| formula | symmetry | case | method | remark | phonon-induced electrical resistivity parallel to the basal plane at room temperature [μΩ-cm] | c-axis ρ_e-ph at room temperature [μΩ-cm] | electron-phonon interaction constant lambda | 300 K electron mean free path [nm] | experiment |
|---|---|---|---|---|---|---|---|---|---|
| delafossite CoPtO2 | - | - | PBEsol | doubtful | 2.551 | 2792 | 0.063 | 54.38 | resistivity = 1.8 μΩ cm (delafossite 3R, single crystal, in the basal plane, 295 K, electrical transport) |
| Pt-Al compound Pt2Al3 | #164 | - | r²SCAN | - | 5.112 | 9.364 | 0.172 | 30.50 | - |
| Ti-Mo-Al compound TiMo2Al | #123 | - | PBEsol | - | 46.44 | 10.17 | 0.438 | 4.976 | - |
| osmium | #194 | pressure: 3 GPa | r²SCAN | - | 8.267 | 5.494 | 0.429 | 8.536 | Os (P63/mmc) at ambient pressure: resistivity = 9.52 μΩ cm (293 K), resistivity = 8.1 μΩ cm (polycrystal, 273 K, handbook value), electron–phonon coupling constant = 0.4 |
| tungsten hafnium nitride WHfN2 | #187 | - | PBEsol | doubtful | 23.70 | 246.3 | 0.148 | 14.07 | - |
| face-centered cubic palladium | - | +1.2% strain applied along the [001] axis | r²SCAN | - | 9.777 | 9.620 | 0.401 | 7.692 | unstrained Pd (Fm-3m): resistivity = 10.8 μΩ cm (293 K), resistivity = 10.54 μΩ cm (polycrystal, 293 K, handbook value) |
| γ-titanium aluminide | - | - | PBEsol | - | 16.73 | 31.45 | 0.439 | 5.096 | TiAl (phase not stated): resistivity = 48.5 μΩ cm (fused sample) |
| niobium indium carbide MAX phase | - | - | PBEsol | - | 17.61 | 33.43 | 0.330 | 7.460 | - |